First-principles data

Crystal	Space group	Method	Remark	Result	experimental value
monoclinic Cl4CoRb	C2/c	r2SCAN+U+rVV10	-	largest atomic magnetic moment 2.14 Bohr magnetons; saturation magnetisation μ_0M_s 0.16 T; energy gain of the FM state over the most stable alternative spin configuration 1.2 meV per magnetic atom	-
monoclinic CoNa2O3	C2/m	r2SCAN	-	largest atomic magnetic moment 0.78 Bohr magnetons; saturation magnetisation μ_0M_s 0.00 T; energy gain of the FM state over the most stable alternative spin configuration -3 meV per magnetic atom	-
hexagonal Mn6ScSn6	P6/mmm	PBE	-	largest atomic magnetic moment 2.33 Bohr magnetons; saturation magnetisation μ_0M_s 0.66 T; abs((N_↑ − N_↓)/(N_↑ + N_↓)) at EF 47 %; energy gain of the FM state over the most stable alternative spin configuration 0.0 meV per magnetic atom	ordered moment = 2.19 μB (for Mn, 2 K, neutron diffraction)
hexagonal CoLuSi	P-62m	r2SCAN	-	largest atomic magnetic moment 1.52 Bohr magnetons; abs((N_↑ − N_↓)/(N_↑ + N_↓)) at EF 11 %	-
orthorhombic AsCuMn6Te5	Amm2	r2SCAN	-	largest atomic magnetic moment 4.28 Bohr magnetons; saturation magnetisation μ_0M_s 0.00 T; energy gain of the FM state over the most stable alternative spin configuration -161 meV per magnetic atom	-
orthorhombic Ba2CuO3	Immm	r2SCAN	-	largest atomic magnetic moment 0.41 Bohr magnetons; saturation magnetisation μ_0M_s 0.00 T; energy gain of the FM state over the most stable alternative spin configuration -50 meV per magnetic atom	-
tetragonal Ni3Zn	I4/mmm	r2SCAN	-	largest atomic magnetic moment 0.53 Bohr magnetons; saturation magnetisation μ_0M_s 0.33 T; abs((N_↑ − N_↓)/(N_↑ + N_↓)) at EF 62 %; energy gain of the FM state over the most stable alternative spin configuration 19 meV per magnetic atom	-
Ba2Sr2Fe3O8	I4/mmm	r2SCAN	-	largest atomic magnetic moment 3.61 Bohr magnetons; saturation magnetisation μ_0M_s 0.00 T; energy gain of the FM state over the most stable alternative spin configuration -184 meV per magnetic atom	-
rhombohedral Cl6HgRe	R-3	r2SCAN+rVV10	-	largest atomic magnetic moment 1.70 Bohr magnetons; saturation magnetisation μ_0M_s 0.00 T; energy gain of the FM state over the most stable alternative spin configuration -34.2 meV per magnetic atom	-
tetragonal Os3Sb4U3	I-42d	r2SCAN	-	largest atomic magnetic moment 2.06 Bohr magnetons; saturation magnetisation μ_0M_s 0.13 T; abs((N_↑ − N_↓)/(N_↑ + N_↓)) at EF 2 %; energy gain of the FM state over the most stable alternative spin configuration -51.1 meV per magnetic atom	-
monoclinic Ca2Fe2NaO5	C2	r2SCAN+U	-	largest atomic magnetic moment 4.00 Bohr magnetons; saturation magnetisation μ_0M_s 0.00 T; energy gain of the FM state over the most stable alternative spin configuration -3.9 meV per magnetic atom	-
orthorhombic F5IMnRa2	Immm	HSE06	-	largest atomic magnetic moment 4.28 Bohr magnetons; saturation magnetisation μ_0M_s 0.00 T; energy gain of the FM state over the most stable alternative spin configuration -7 meV per magnetic atom	-
tetragonal AlCr2O12Ta3	I41md	r2SCAN+U	-	largest atomic magnetic moment 2.39 Bohr magnetons; saturation magnetisation μ_0M_s 0.00 T; energy gain of the FM state over the most stable alternative spin configuration -5 meV per magnetic atom	-
Nd2Mn2CuGe4	C222	r2SCAN	4f moments left out	largest atomic magnetic moment 3.72 Bohr magnetons; saturation magnetisation μ_0M_s 0.52 T; abs((N_↑ − N_↓)/(N_↑ + N_↓)) at EF 16 %; energy gain of the FM state over the most stable alternative spin configuration 65.7 meV per magnetic atom	-
monoclinic F8Mn3	C2	r2SCAN+U	-	largest atomic magnetic moment 4.17 Bohr magnetons; saturation magnetisation μ_0M_s 0.95 T; energy gain of the FM state over the most stable alternative spin configuration 11 meV per magnetic atom	-
orthorhombic B4Si2U5	Immm	r2SCAN	-	largest atomic magnetic moment 1.35 Bohr magnetons; saturation magnetisation μ_0M_s 0.54 T; abs((N_↑ − N_↓)/(N_↑ + N_↓)) at EF 18 %; energy gain of the FM state over the most stable alternative spin configuration 5.8 meV per magnetic atom	-
Y2CoMnO6	P21/c	r2SCAN	-	largest atomic magnetic moment 2.59 Bohr magnetons; saturation magnetisation μ_0M_s 0.00 T; energy gain of the FM state over the most stable alternative spin configuration -7 meV per magnetic atom	-
trigonal BaK3MgSn	P3m1	r2SCAN	-	largest atomic magnetic moment 0.09 Bohr magnetons; saturation magnetisation μ_0M_s 0.01 T; abs((N_↑ − N_↓)/(N_↑ + N_↓)) at EF 7 %	-
hexagonal InY2	P63/mmc	r2SCAN	-	largest atomic magnetic moment 0.35 Bohr magnetons	-
cubic Cl6CoK2	Fm-3m	r2SCAN+U	the magnetic order is undecided	largest atomic magnetic moment 2.65 Bohr magnetons; saturation magnetisation μ_0M_s 0.16 T; abs((N_↑ − N_↓)/(N_↑ + N_↓)) at EF 96 %; energy gain of the FM state over the most stable alternative spin configuration 3 meV per magnetic atom	-
tetragonal RhZr3	I-42m	r2SCAN	-	largest atomic magnetic moment 0.13 Bohr magnetons; saturation magnetisation μ_0M_s 0.04 T; abs((N_↑ − N_↓)/(N_↑ + N_↓)) at EF 6 %; energy gain of the FM state over the most stable alternative spin configuration 3 meV per magnetic atom	-
tetragonal CePd2Sn2	P4/nmm	r2SCAN	-	largest atomic magnetic moment 1.06 Bohr magnetons; saturation magnetisation μ_0M_s 0.00 T; abs((N_↑ − N_↓)/(N_↑ + N_↓)) at EF 0.0 %; energy gain of the FM state over the most stable alternative spin configuration -5 meV per magnetic atom	-
orthorhombic CsF6FeMn	Imma	r2SCAN	-	largest atomic magnetic moment 4.05 Bohr magnetons; saturation magnetisation μ_0M_s 0.00 T; abs((N_↑ − N_↓)/(N_↑ + N_↓)) at EF 100 %; energy gain of the FM state over the most stable alternative spin configuration -105 meV per magnetic atom	-
NaMnTiF6	P312	PBEsol	the magnetic order is undecided	largest atomic magnetic moment 4.13 Bohr magnetons; saturation magnetisation μ_0M_s 0.00 T; energy gain of the FM state over the most stable alternative spin configuration 0.0 meV per magnetic atom	-